Calculated properties

monoclinic Sc₂Rh₂Ga₃Ge (scandium rhodium gallium germanide) [Cm] | r²SCAN | Ga 4p electron count per atom (filled states) 2.3 | centroid of the occupied Ga 4p PDOS (EF = 0) -3.25 eV | Ge 4s electron count per atom (filled states) 1.3 | centroid of the occupied Ge 4s PDOS (EF = 0) -9.25 eV | Ge 4p electron count per atom (filled states) 2.9 | centroid of the occupied Ge 4p PDOS (EF = 0) -3.61 eV
C14H12N6O6Zn [P21/c] | r²SCAN with spin–orbit coupling | valence-band spin splitting 0.00 meV | α (VB spin splitting) 0.00 eV Å | spin splitting of the conduction band 0.00 meV | coefficient α of the linear-in-k spin splitting in the conduction band 0.00 eV Å
rhombohedral Cd₂Hg₂ZnS₅ (cadmium mercury zinc sulfide) [R3m], biaxially strained by +0.75% in the (0001) plane | PET-OMAD-S (machine-learned potential) | min. optical phonon freq. at Γ (imag. as negative) 20.02 cm⁻¹
hexagonal CsI (cesium iodide) [P6₃/mmc] | r²SCAN (remark: without LO-TO splitting) | highest-frequency Γ mode without LO–TO splitting 68 cm⁻¹ [experimental value: CsI (Pm-3m): highest zone-centre phonon = 63.71 cm⁻¹ (measured phonon dispersion)]
tetragonal intermetallic Y₃Pt₁₂Ga [P4/mmm] | r²SCAN | volume-normalized absorption cross section of a small nanosphere in water (400–700 nm) 9.1 μm²/μm³ | volume-normalized absorption cross section of a small nanosphere in water (700–1350 nm) 5.3 μm²/μm³
orthorhombic intermetallic LaY₂Ni₃In₃ [Amm2] | r²SCAN | ΔHf -0.52 eV atom⁻¹
rhombohedral intermetallic La₄Ag₂AuIn [R3̄m] | r²SCAN | Fermi-level DOS including spin-orbit effects 0.78 per eV per atom
hexagonal SiSn [P6₃mc], under 1 GPa | PBEsol | relative volume change -1.552 %
orthorhombic Zr₂WO₄(PO₄)₂ [Pbcn], oxygen vacancy, Wyckoff position 8d at (0.03, 0.17, 0.42), chemical potential limit that minimizes the defect formation energy | r²SCAN with HSE06 band edges (remark: further charges may be stable) | formation energy with the Fermi level at midgap 1.65 eV
tetragonal Y₂LuInO (yttrium lutetium indium oxide) [P4/mmm], under 15 GPa | LDA | density of states within about 0.2 eV of the Fermi energy 0.471 states/eV per atom
NaCl-type KBr, uniaxially strained by -1.5% along [111] | HSE06 | calculated energy band gap 5.52 eV [experimental value: unstrained KBr (rock-salt, Fm-3m): band gap = 7.5 eV (approximate)]
NiZnAl4 [I4/mcm] | r²SCAN | bulk modulus 106 GPa